Computed values

r2SCAN predicts that Hf1 Pd1 Rh1 Zn1 in F4̄3m has a Hf–Rh nearest-neighbor distance of 2.72 Å, a Pd–Zn nearest-neighbor distance of 2.72 Å and a Rh–Zn nearest-neighbor distance of 2.72 Å.

r2SCAN gives Ge1 Hf3 O8 in I4̄2m a mean onsite force constant of the hafnium atoms of 367 N/m, a mean onsite force constant of the germanium atoms of 524 N/m and a mean onsite force constant of the oxygen atoms of 255 N/m.

HSE06 gives the Ca-Ca pair (Ca_Al–Ca_Al) in Al1 N1 (remark: shallow levels aren't counted) a highest stable charge state of 2 e and a most negative thermodynamically stable charge state of -2 e.

SG4 predicts that La1 Pd4 Pt1 in Cmmm has a compression modulus of 160 GPa.

PBEsol predicts that Cs2 F6 Li1 Rb3 in C2 (remark: without LO-TO splitting) has a top zone-centre optical mode of 410 cm-1.

r2SCAN gives Ca2Ti6O11N2 in Cm an E above hull of 88 meV/atom, a cohesive energy E_c of 6.51 eV/atom and a ρ of 3.68 g/cc.

r2SCAN + SOC predicts that conduction-band electrons in In2 S3 in Imm2 has a peak τ-scaled power factor σS²/τ at 300 K of 1.9 ×10¹⁰ W/(m K² s), a peak τ-scaled power factor σS²/τ at 600 K of 5.0 ×10¹⁰ W/(m K² s) and a peak τ-scaled power factor σS²/τ at 900 K of 9.0 ×10¹⁰ W/(m K² s).

Experiment gives Sr4Fe4O11 (Cmmm) a volume of 12.17 Å³/atom (diffraction). r2SCAN+U gives Sr4Fe4O11 in Cmmm a cell volume per atom of 12.2 Å3/atom.

r2SCAN+rVV10 gives Al1 Ge1 Se1 in R3̄m an elastic constant C11 of 113 GPa, an elastic constant C12 of 31.9 GPa, an elastic constant C13 of 12.9 GPa, an elastic constant C33 of 42.2 GPa, an elastic constant C44 of 11.8 GPa and an elastic constant C14 of -1.3 GPa.

r2SCAN predicts that SrIr2GeSi in I4mm has an absorptive part of the interband relative permittivity at 3 eV of 12 and an absorptive part of the interband relative permittivity at 5 eV of 7.4.

r2SCAN gives Ag3 La4 in I4/mmm a nearest-neighbour Ag–Ag distance of 3.07 Å and a La–Ag nearest-neighbor distance of 3.16 Å.

r2SCAN+rVV10 with HSE06 band edges predicts that Br on Te's site in SiAsTe3 in R-3 (in the growth that favours it most) (remark: further charges may be stable) has an E_form (E_F at midgap) of 0.80 eV.